[r²SCAN+rVV10] AlSbO₃ [P2₁2₁2₁, orthorhombic]: Pugh's ductility index (B/G) = 1.54, speed of sound (longitudinal) = 3.91 km/s, transverse speed of sound = 2.31 km/s, mean sound velocity vm = 2.56 km/s, Debye temperature θD = 308 K, minimum lattice thermal conductivity κ_min = 0.78 W/(m K)
[r²SCAN+rVV10] Ba₂NCl [R3̄m, rhombohedral]: Pugh's ductility index (B/G) = 2.22, speed of sound (longitudinal) = 3.91 km/s, transverse speed of sound = 2.07 km/s, mean sound velocity vm = 2.32 km/s, Debye temperature θD = 229 K, minimum lattice thermal conductivity κ_min = 0.50 W/(m K)
[r²SCAN+U] FeOF (iron oxyfluoride) [Pmn2₁, orthorhombic]: Pugh's ductility index (B/G) = 2.45, speed of sound (longitudinal) = 7.21 km/s, transverse speed of sound = 3.70 km/s, mean sound velocity vm = 4.15 km/s, Debye temperature θD = 554 K, minimum lattice thermal conductivity κ_min = 1.6 W/(m K)
[DFT (r2SCAN)] CoPt₃ [Cmmm, orthorhombic] (remark: metallic, and in good metals electrons carry most of the heat): Pugh's ductility index (B/G) = 2.48, speed of sound (longitudinal) = 4.53 km/s, transverse speed of sound = 2.32 km/s, mean sound velocity vm = 2.60 km/s, Debye temperature θD = 317 K, minimum lattice thermal conductivity κ_min = 0.86 W/(m K)
[DFT (r2SCAN)] Sc₃Co₇B₂ [R3̄m, rhombohedral] (remark: metallic, and in good metals electrons carry most of the heat): Pugh's ductility index (B/G) = 2.36, speed of sound (longitudinal) = 6.23 km/s, transverse speed of sound = 3.25 km/s, mean sound velocity vm = 3.63 km/s, Debye temperature θD = 473 K, minimum lattice thermal conductivity κ_min = 1.4 W/(m K)
[DFT (r2SCAN)] L21 Fe₂TiSi: Pugh's ductility index (B/G) = 1.47, speed of sound (longitudinal) = 8.32 km/s, transverse speed of sound = 4.97 km/s, mean sound velocity vm = 5.50 km/s, Debye temperature θD = 732 K, minimum lattice thermal conductivity κ_min = 2.0 W/(m K)
[r²SCAN+U] Ni₂Te₃O₈ [C2/c, monoclinic]: Pugh's ductility index (B/G) = 1.50, speed of sound (longitudinal) = 4.38 km/s, transverse speed of sound = 2.60 km/s, mean sound velocity vm = 2.88 km/s, Debye temperature θD = 354 K, minimum lattice thermal conductivity κ_min = 0.91 W/(m K)
[DFT (r2SCAN)] Sr₂CuAgAs₂ [P6̄m2, hexagonal]: Pugh's ductility index (B/G) = 1.52, speed of sound (longitudinal) = 4.37 km/s, transverse speed of sound = 2.59 km/s, mean sound velocity vm = 2.87 km/s, Debye temperature θD = 297 K, minimum lattice thermal conductivity κ_min = 0.64 W/(m K)
[DFT (r2SCAN)] ZrCuAl [P6̄2m, hexagonal] (remark: metallic, and in good metals electrons carry most of the heat): Pugh's ductility index (B/G) = 1.69, speed of sound (longitudinal) = 6.23 km/s, transverse speed of sound = 3.58 km/s, mean sound velocity vm = 3.98 km/s, Debye temperature θD = 465 K, minimum lattice thermal conductivity κ_min = 1.2 W/(m K)
[DFT (r2SCAN)] Gd₈Sn₃O₈ [C2/m, monoclinic] (remark: metallic, and in good metals electrons carry most of the heat): Pugh's ductility index (B/G) = 2.01, speed of sound (longitudinal) = 4.42 km/s, transverse speed of sound = 2.42 km/s, mean sound velocity vm = 2.70 km/s, Debye temperature θD = 297 K, minimum lattice thermal conductivity κ_min = 0.71 W/(m K)
[r²SCAN+U] fluorite urania: Pugh's ductility index (B/G) = 2.36, speed of sound (longitudinal) = 5.43 km/s, transverse speed of sound = 2.82 km/s, mean sound velocity vm = 3.16 km/s, Debye temperature θD = 393 K, minimum lattice thermal conductivity κ_min = 1.1 W/(m K); vs experiment: longitudinal speed of sound = 5180 m/s (ceramic), transverse speed of sound = 2.82 km/s (fluorite, polycrystal), Debye temperature = 384 K (fluorite, ceramic, 300 K, from elastic constants, corrected to full density, sound speeds)
[DFT (r2SCAN)] Hf₂Co₅GaB₂ [P4/mbm, tetragonal] (remark: metallic, and in good metals electrons carry most of the heat): Pugh's ductility index (B/G) = 1.86, speed of sound (longitudinal) = 5.81 km/s, transverse speed of sound = 3.25 km/s, mean sound velocity vm = 3.62 km/s, Debye temperature θD = 480 K, minimum lattice thermal conductivity κ_min = 1.4 W/(m K)
[DFT (r2SCAN)] MgAg6Al6 [P6/mmm] (remark: metallic, and in good metals electrons carry most of the heat): Pugh's ductility index (B/G) = 4.22, speed of sound (longitudinal) = 4.32 km/s, transverse speed of sound = 1.83 km/s, mean sound velocity vm = 2.07 km/s, Debye temperature θD = 239 K, minimum lattice thermal conductivity κ_min = 0.67 W/(m K)
[r²SCAN+rVV10] SrTe₂F₁₀ [C2/c, monoclinic]: Pugh's ductility index (B/G) = 2.43, speed of sound (longitudinal) = 3.46 km/s, transverse speed of sound = 1.78 km/s, mean sound velocity vm = 2.00 km/s, Debye temperature θD = 248 K, minimum lattice thermal conductivity κ_min = 0.68 W/(m K)
[DFT (r2SCAN)] La₂CoAg [P2₁/m, monoclinic] (remark: metallic, and in good metals electrons carry most of the heat): Pugh's ductility index (B/G) = 2.74, speed of sound (longitudinal) = 3.01 km/s, transverse speed of sound = 1.49 km/s, mean sound velocity vm = 1.67 km/s, Debye temperature θD = 168 K, minimum lattice thermal conductivity κ_min = 0.38 W/(m K)
[r²SCAN+U] FeGeSbO6 [P42nm]: Pugh's ductility index (B/G) = 1.89, speed of sound (longitudinal) = 7.90 km/s, transverse speed of sound = 4.40 km/s, mean sound velocity vm = 4.90 km/s, Debye temperature θD = 667 K, minimum lattice thermal conductivity κ_min = 1.9 W/(m K)
[r²SCAN+U] Cu₂CoO₃ [Pmmn, orthorhombic]: Pugh's ductility index (B/G) = 2.31, speed of sound (longitudinal) = 5.30 km/s, transverse speed of sound = 2.78 km/s, mean sound velocity vm = 3.11 km/s, Debye temperature θD = 427 K, minimum lattice thermal conductivity κ_min = 1.3 W/(m K)
[r²SCAN+rVV10] La₄N₂Se₃ [C2/m, monoclinic]: Pugh's ductility index (B/G) = 1.94, speed of sound (longitudinal) = 3.80 km/s, transverse speed of sound = 2.10 km/s, mean sound velocity vm = 2.34 km/s, Debye temperature θD = 237 K, minimum lattice thermal conductivity κ_min = 0.52 W/(m K)
[DFT (r2SCAN)] Cu₂HfTe₃ [C2/m, monoclinic]: Pugh's ductility index (B/G) = 1.76, speed of sound (longitudinal) = 3.26 km/s, transverse speed of sound = 1.85 km/s, mean sound velocity vm = 2.06 km/s, Debye temperature θD = 210 K, minimum lattice thermal conductivity κ_min = 0.45 W/(m K)
[DFT (r2SCAN)] NiAu2Zn2 [C2/m] (remark: metallic, and in good metals electrons carry most of the heat): Pugh's ductility index (B/G) = 5.19, speed of sound (longitudinal) = 3.72 km/s, transverse speed of sound = 1.46 km/s, mean sound velocity vm = 1.65 km/s, Debye temperature θD = 201 K, minimum lattice thermal conductivity κ_min = 0.62 W/(m K)
[DFT (r2SCAN)] V5Se2S6 [C2/m]: Pugh's ductility index (B/G) = 1.47, speed of sound (longitudinal) = 5.65 km/s, transverse speed of sound = 3.38 km/s, mean sound velocity vm = 3.74 km/s, Debye temperature θD = 423 K, minimum lattice thermal conductivity κ_min = 1.0 W/(m K)
[DFT (r2SCAN)] Sc₃AsSe [P2₁/m, monoclinic] (remark: metallic, and in good metals electrons carry most of the heat): Pugh's ductility index (B/G) = 1.76, speed of sound (longitudinal) = 5.57 km/s, transverse speed of sound = 3.17 km/s, mean sound velocity vm = 3.52 km/s, Debye temperature θD = 375 K, minimum lattice thermal conductivity κ_min = 0.85 W/(m K)
[DFT (r2SCAN)] CaLaIn [P63/mmc] (remark: metallic, and in good metals electrons carry most of the heat): Pugh's ductility index (B/G) = 1.51, speed of sound (longitudinal) = 3.86 km/s, transverse speed of sound = 2.29 km/s, mean sound velocity vm = 2.54 km/s, Debye temperature θD = 238 K, minimum lattice thermal conductivity κ_min = 0.46 W/(m K)
[DFT (r2SCAN)] TiVMoGa [F4̄3m, cubic] (remark: metallic, and in good metals electrons carry most of the heat): Pugh's ductility index (B/G) = 2.43, speed of sound (longitudinal) = 5.82 km/s, transverse speed of sound = 3.00 km/s, mean sound velocity vm = 3.36 km/s, Debye temperature θD = 407 K, minimum lattice thermal conductivity κ_min = 1.1 W/(m K)
[DFT (r2SCAN)] Mg₆Sn₂Si [Immm, orthorhombic]: Pugh's ductility index (B/G) = 1.24, speed of sound (longitudinal) = 5.72 km/s, transverse speed of sound = 3.56 km/s, mean sound velocity vm = 3.93 km/s, Debye temperature θD = 404 K, minimum lattice thermal conductivity κ_min = 0.85 W/(m K)
[r²SCAN+U] LaNiO₃ [P4/mbm, tetragonal] (remark: metallic, and in good metals electrons carry most of the heat): Pugh's ductility index (B/G) = 1.88, speed of sound (longitudinal) = 6.53 km/s, transverse speed of sound = 3.65 km/s, mean sound velocity vm = 4.06 km/s, Debye temperature θD = 538 K, minimum lattice thermal conductivity κ_min = 1.5 W/(m K); vs experiment: LaNiO3 (rhombohedral perovskite, R-3c): Debye temperature = 465 K (single crystal, calorimetric, specific heat)
[DFT (r2SCAN)] La₄Mn₃RuSi₄ [P4̄m2, tetragonal] (remark: metallic, and in good metals electrons carry most of the heat): Pugh's ductility index (B/G) = 1.58, speed of sound (longitudinal) = 4.33 km/s, transverse speed of sound = 2.54 km/s, mean sound velocity vm = 2.81 km/s, Debye temperature θD = 300 K, minimum lattice thermal conductivity κ_min = 0.67 W/(m K)
[DFT (r2SCAN)] NiPtBi₂ [P3̄m1, trigonal] (remark: metallic, and in good metals electrons carry most of the heat): Pugh's ductility index (B/G) = 3.01, speed of sound (longitudinal) = 3.45 km/s, transverse speed of sound = 1.66 km/s, mean sound velocity vm = 1.86 km/s, Debye temperature θD = 200 K, minimum lattice thermal conductivity κ_min = 0.49 W/(m K)
[DFT (r2SCAN)] Y₂FeRuSi₂ [P4̄m2, tetragonal] (remark: metallic, and in good metals electrons carry most of the heat): Pugh's ductility index (B/G) = 1.88, speed of sound (longitudinal) = 5.50 km/s, transverse speed of sound = 3.07 km/s, mean sound velocity vm = 3.42 km/s, Debye temperature θD = 384 K, minimum lattice thermal conductivity κ_min = 0.92 W/(m K)
[DFT (r2SCAN)] Y₆ZnSi₂ [Immm, orthorhombic] (remark: metallic, and in good metals electrons carry most of the heat): Pugh's ductility index (B/G) = 1.41, speed of sound (longitudinal) = 5.01 km/s, transverse speed of sound = 3.02 km/s, mean sound velocity vm = 3.34 km/s, Debye temperature θD = 337 K, minimum lattice thermal conductivity κ_min = 0.70 W/(m K)
[DFT (r2SCAN)] MgAg₇Al₄ [P3̄m1, trigonal] (remark: metallic, and in good metals electrons carry most of the heat): Pugh's ductility index (B/G) = 3.41, speed of sound (longitudinal) = 4.34 km/s, transverse speed of sound = 1.99 km/s, mean sound velocity vm = 2.24 km/s, Debye temperature θD = 262 K, minimum lattice thermal conductivity κ_min = 0.71 W/(m K)
[r²SCAN+rVV10] Zr₄PTe₄ [C2/m, monoclinic] (remark: metallic, and in good metals electrons carry most of the heat): Pugh's ductility index (B/G) = 1.42, speed of sound (longitudinal) = 4.24 km/s, transverse speed of sound = 2.56 km/s, mean sound velocity vm = 2.83 km/s, Debye temperature θD = 286 K, minimum lattice thermal conductivity κ_min = 0.60 W/(m K)